chalcopyrite CuGaS2 by DFT-LDA => mean atomic volume 18 Å3/atom; vs measured: volume = 18.75 Å³/atom (diffraction)
C10H8N2 (space group #14), at 1.5 GPa by r²SCAN+D3(BJ) => mean atomic volume 9 Å3/atom; vs measured: C10H8N2 (P21/c) at ambient pressure: volume = 10.67 Å³/atom (100 K, diffraction)
NbMo3 (space group #123) by GGA-PBEsol => mean atomic volume 16 Å3/atom
ordered Ga0.25Al0.75N (space group #38), +1% uniaxial strain along [100] by GGA-PBEsol => mean atomic volume 11 Å3/atom
ScPt2B (space group #180) by r²SCAN => mean atomic volume 15 Å3/atom
Ba2OTe (space group P4/nmm) by r²SCAN => mean atomic volume 32 Å3/atom; vs measured: volume = 31.49 Å³/atom (200 K, diffraction)
Mg5AgGa2 (space group Pbam) by r²SCAN => mean atomic volume 19 Å3/atom
Cu2CdSiS4 (space group I-42m) by r²SCAN => mean atomic volume 19 Å3/atom; vs measured: Cu2CdSiS4 (Pmn21): volume = 19.24 Å³/atom (diffraction)
BeGaAlTe4 (space group #82) by PBEsol+D3(BJ)-ATM+SOC => mean atomic volume 27 Å3/atom
RbTlSiSe2S (space group #12) by r²SCAN+rVV10 => mean atomic volume 30 Å3/atom
Sr2NiGa5Si (space group #63) by r²SCAN => mean atomic volume 20 Å3/atom
Hf6CuGa2 (space group #189) by r²SCAN => mean atomic volume 19 Å3/atom
SrGe4O9 (space group P321) by HSE => mean atomic volume 13 Å3/atom; vs measured: volume = 12.60 Å³/atom (293 K, diffraction)
LiHfRhPb (space group F-43m) by PET-OMAD-S+D3(BJ) (machine-learned potential) => mean atomic volume 16 Å3/atom
BiSb3SiTe3 (space group #12) by r²SCAN+rVV10 => mean atomic volume 33 Å3/atom
YScRh2Te2 (space group #115) by SCAN0 => mean atomic volume 21 Å3/atom
Co2TaSi (space group #225) by r²SCAN => mean atomic volume 13 Å3/atom
ordered In0.6Sc0.4N (space group #12), +1% uniaxial strain along [001] by PET-OMAD-S (machine-learned potential) => mean atomic volume 12 Å3/atom
Hf2Ti2IrCu (space group #123), -1.2% biaxial strain in the (001) plane by r²SCAN => mean atomic volume 17 Å3/atom
YHBr2 (space group #194), -1.2% biaxial strain in the (0001) plane by rVV10 => mean atomic volume 22 Å3/atom
Nb3Ir (space group Pm-3n), -1% uniaxial strain along [111] by PET-OMAD-S (machine-learned potential) => mean atomic volume 17 Å3/atom; vs measured: unstrained Nb3Ir (Pm-3n): volume = 16.89 Å³/atom (diffraction)
ordered Mg1.5Zn0.5Au (space group #123) by r²SCAN => mean atomic volume 17 Å3/atom
TaW3 (space group #123) by MACE-MPA-0 (machine-learned potential) => mean atomic volume 17 Å3/atom
PdAlO2 (space group #166) by optB88-vdW => mean atomic volume 11 Å3/atom
KSrAs (space group #216) by MS2 => mean atomic volume 36 Å3/atom
Ti3SeS5 (space group #157) by HSE06+D3(BJ) => mean atomic volume 18 Å3/atom
Rb3NaU3Te8 (space group #166) by r²SCAN+rVV10 => mean atomic volume 39 Å3/atom
Cd5S4Se (space group R3m), at 2 GPa by DFT-LDA => mean atomic volume 24 Å3/atom
NaLaZnTe3 (space group #63) by r²SCAN+rVV10 => mean atomic volume 32 Å3/atom
tetragonal TlInTe2 by r²SCANh => mean atomic volume 34 Å3/atom; vs measured: volume = 32.28 Å³/atom (diffraction)
SrSc2S4 (space group #62) by r²SCAN => mean atomic volume 22 Å3/atom; vs measured: volume = 21.44 Å³/atom (diffraction)
La2NiO4 (space group #64) by GGA-PBEsol (remark: doubtful: it relaxed to a cell whose proportions differ from the given one's by over 8%) => mean atomic volume 13 Å3/atom; vs measured: volume = 13.46 Å³/atom (diffraction)